Crystal & Space group & System & observed & Functional & Remark & Calculated energy gap [eV] \\
\hline
Cd5ZnSSe5 & P3m1 & - & - & HSE06 & - & 1.56 \\
Sr$_2$PtAuIn$_{12}$ & No. 139 & - & - & AM05 & - & 0.00 \\
W8Cr & I4/mmm & (100) surface, 9.4 Å film & - & HISS & - & 0.00 \\
CuAgAsP$_3$ & No. 4 & - & - & HSE06 & - & 1.29 \\
Ca$_3$La$_3$YS$_8$ & No. 166 & - & - & HSE06 & - & 0.00 \\
CdZn3S4 & Pmn21 & (010) surface, 13.4 Å film & Cd0.25Zn0.75S (alloy, P63mc): band gap 3.2 eV (film, optical absorption) & HSE06 & - & 2.66 \\
ZrGeTe$_3$ & No. 62 & - & - & r²SCAN+rVV10 & - & 0.17 \\
Sr2AuGaN & P21/m & - & - & HSE06 & - & 0.00 \\
lithium dysprosium tungstate & No. 13 & - & - & HSE06 & 4f levels left out & 5.11 \\
Ga$_4$PN$_2$Sb & No. 115 & - & - & HSE06 & - & 0.00 \\
K$_7$NaNb$_8$O$_{16}$F$_{16}$ & No. 6 & - & - & r²SCANh & - & 3.82 \\
Y$_2$Hf$_2$N$_3$ & No. 12 & - & - & EV93 & - & 0.00 \\